We ran HSE06+D3(BJ) on C12H12Br4CuN2 (P-1) (+1.6% biaxial strain in the (100) plane, other dimensions held) (remark: doubtful: a missing or small moment may come from starting with too little spin, or none) and found that its computed E_gap is 0.00 eV. When Ge1 Ru1 V2 (No. 11) is calculated with r2SCAN meta-GGA, the E_form is -0.37 eV atom⁻¹. When K3NaBi2 (P-3m1) is calculated with HSE06 with spin-orbit coupling, the computed E_gap is 0.00 eV. We ran r2SCAN+rVV10 on the (01-18) surface of Bi2Ge3Te6 (R3m) (ending in Ge over Te) and found that its workfunction is 4.59 eV. When Au2SiSb (R-3m) is calculated with r2SCAN meta-GGA, the ⟨q_Bader⟩(Au) is -0.68 e, the ⟨q_Bader⟩(Si) is 0.79 e and the ⟨q_Bader⟩(Sb) is 0.56 e. We ran rev-vdW-DF2 on cubic perovskite BaTiO3 and found that its E_form is -3.33 eV atom⁻¹. Measurements on BaTiO3 (P4mm) find a formation enthalpy of -1660 kJ/mol (298 K, Barin's thermochemical tables). We ran GGA-PBEsol on Cu1 Mn1 Rb1 Te2 (No. 119) (uniaxially strained by -1.2% along [001]) and found that its computed E_gap is 0.00 eV. We ran r2SCAN with HSE06 band edges on a germanium-on-copper antisite defect in As1 Cu1 Ge1 S1 (No. 160) (remark: further charges may be stable) and found that its donor level (1+/0) above E_v is 0.37 eV and its donor level (1+/0) below E_c is 0.02 eV. We ran TPSS on a neutral zirconium-site vacancy (site 2 of 3) in C2 Sn2 Ti1 Zr3 (No. 156) (32-atom cell, chemical potentials of the pure elements) (remark: doubtful: it includes the strain energy of another functional's geometry) and found that its ΔE_f is 4.37 eV. When C16H14Cl2Mo2N6O5 (No. 2) is calculated with r2SCAN+rVV10, the m_e* at 14° from the ab-plane normal is 4.6 m0 and the electron effective mass m_e* (14° off the b-axis) is 25 m0. When BaIrAgGa2 (P4/mmm) is calculated with r2SCAN meta-GGA, the mean Ba Bader volume is 27.9 Å^3, the mean Ir Bader volume is 25.5 Å^3, the mean Ag Bader volume is 25.5 Å^3 and the mean Ga Bader volume is 21.4 Å^3. When B3 Cd1 K1 O6 (No. 15) is calculated with r2SCAN + spin-orbit coupling, the valence-band spin splitting is 0.00 meV, the VB spin-splitting coefficient α is 0.00 eV Å, the CB spin splitting is 0.00 meV and the SOC-induced spin-splitting parameter α (conduction band) is 0.00 eV Å. We ran r2SCAN meta-GGA on Au1 Cu2(110) (No. 139) (film thickness 8.6 Å) and found that its mean NN distance is 2.523 Å, its film thickness measured between the outermost atomic centers is 6.574 Å and its shortest interatomic distance is 2.461 Å. When K1 O4 Ru1 (No. 88) is calculated with r2SCAN meta-GGA, the E_form is -1.23 eV atom⁻¹. We ran r2SCAN with HSE06 band edges on substitutional chromium on the germanium site in wurtz-stannite Ag2CdGeS4 (in the growth limit that most favours this defect) and found that its formation energy at the VBM for charge state +2 is 0.98 eV, its formation energy at the VBM for charge state +1 is 0.66 eV, its formation energy at the VBM for charge state 0 is 1.03 eV, its formation energy at the VBM for charge state -1 is 2.51 eV and its formation energy at the VBM for charge state -2 is 4.87 eV. When Ca2 S1 Te2 Zn1 (No. 36) is calculated with HSE06 hybrid DFT, the E_form is -1.48 eV atom⁻¹. When Ca1 S3 Sn2 (No. 139) (uniaxially strained by +1% along [100]) is calculated with r2SCAN meta-GGA, the computed E_gap is 0.25 eV. When antifluorite Rb2O is calculated with WC, the computed E_gap is 1.44 eV. We ran HSE06 hybrid DFT on an oxygen-site vacancy in B4 ZnO and found that its total magnetization for charge state q = +2 is 0 μ_B and its total magnetization for charge state q = 0 is 0 μ_B. We ran r2SCAN meta-GGA on Pd6 Sr1 Ti1 (No. 123) and found that its reflectivity at 450 nm is 53 %, its reflectivity at 550 nm is 54 %, its reflectivity at 633 nm is 63 % and its reflectivity at 650 nm is 64 %. We ran r2SCAN+rVV10 on a WSe2(0001) (P6_3/mmc)/SnF4(001) (I4/mmm) stack, coincidence cell 2 and found that its ideal work of separation (W_sep) is 0.242 J m-2, its minimum interfacial distance is 3.08 Å and its interfacial dipole is -1.83 eV. We ran HSE06 hybrid DFT on substitutional sulfur on the nitrogen site in C9H7AgN2 (No. 4) (site 2a: 0.02 0.51 0.29) and found that its donor level (1+/0) above E_v is 2.02 eV, its donor level (1+/0) below E_c is 1.76 eV, its acceptor level (0/1-) above E_v is 3.63 eV and its acceptor level (0/1-) below E_c is 0.14 eV. When Ni2 P3 Ti4 (No. 38) is calculated with r2SCAN meta-GGA, the single-crystal elastic constant C44 is 120 GPa, the single-crystal elastic constant C55 is 139 GPa and the single-crystal elastic constant C66 is 132 GPa. We ran GGA-PBEsol on C3 Nb2 Ta4 (No. 156) and found that its bulk modulus K is 260 GPa. We ran r2SCAN with HSE06 band edges on a strontium-site vacancy in tetragonal SrSnO3 (No. 140) and found that its zero-phonon transition energy for electron capture by the q = -1 defect is 2.20 eV, its relaxation energy for electron capture in charge state -1 is 1.07 eV, its mean energy of the phonons coupled to electron capture by a center of charge -1 is 50 meV, its lower bound on the Huang–Rhys factor S for electron capture in charge state -1 is 21.2, its classical NMP barrier (e⁻ capture, initial charge state -1) is 0.30 eV and its free-to-bound emission peak (radiative electron capture, initial q = -1) is 1.13 eV. When Cu2 V1 (No. 139) is calculated with r2SCAN meta-GGA, the total magnetic moment per atom is 0.00 μB/atom. We ran r2SCAN+rVV10 on Cl6 Cu1 Os1 Tl1 (No. 5) and found that its valence band effective density of states N_v at 300 K is 1.8e+20 cm^-3, its splitting between the top valence band and the next same-spin band is 0.12 eV and its E_VBM − E_VBM(opposite spin) is 0.33 eV. When Ag1 Zn3 Zr4 (No. 123) is calculated with r2SCAN meta-GGA, the Re ε_r at 633 nm wavelength is 1.6 and the dielectric loss factor ε″ at 633 nm wavelength is 23. When As2 Pd2 Sr1 (No. 139) is calculated with r2SCAN meta-GGA, the mean Sr Bader volume is 18.3 Å^3, the mean Pd Bader volume is 20.2 Å^3 and the mean As Bader volume is 20.8 Å^3. We ran r2SCAN meta-GGA on Bi1 Sn3 Sr2 Zn4 (No. 115) and found that its Sr 4d contribution to N(E_F) in states per eV per Sr atom is 0.14, its Zn 3d contribution to N(E_F) in states per eV per Zn atom is 0.007, its Sn 5s contribution to N(E_F) in states per eV per Sn atom is 0.022, its Sn 5p contribution to N(E_F) in states per eV per Sn atom is 0.34, its Bi 6s contribution to N(E_F) in states per eV per Bi atom is 0.037 and its Bi 6p contribution to N(E_F) in states per eV per Bi atom is 0.27. When Li4PbPtO6 (C2) is calculated with r2SCAN meta-GGA, the average electron effective mass is 0.81 m0. When a sheet of Mo3 S5 Te1 (No. 8) (2 ML) is calculated with HSE06+D3 (remark: doubtful), the surface IP is 4.87 eV.